Simulation summary

Formula & Space group & System & Theory & Remark & Calculated band gap [eV] & experiment \\
\hline
CuGaTeSe & No. 160 & - & hybrid DFT (HSE06) & - & 0.0 & CuGaTeSe (I-42d): band gap = 1.5 eV (film, optical transmittance and reflectance) \\
TaMoAu2 & No. 47 & - & DFT-PBEsol & - & 0.0 & - \\
Ga2AsS4 & No. 126 & - & hybrid DFT (HSE06) & - & 2.8 & - \\
FeInVF6 & No. 5 & - & hybrid DFT (HSE06) & - & 2.5 & - \\
BaLa4S5 & No. 12 & - & hybrid DFT (HSE06) & - & 0.0 & - \\
Mg3STe2 & No. 156 & - & DFT (r2SCAN) & - & 2.2 & - \\
Nb3Mn & P4/nmm & - & hybrid DFT (HSE06) & not the ground state & 0.0 & - \\
KAsSn2O6 & Amm2 & at 6 GPa & DFT (r2SCAN) & - & 2.6 & - \\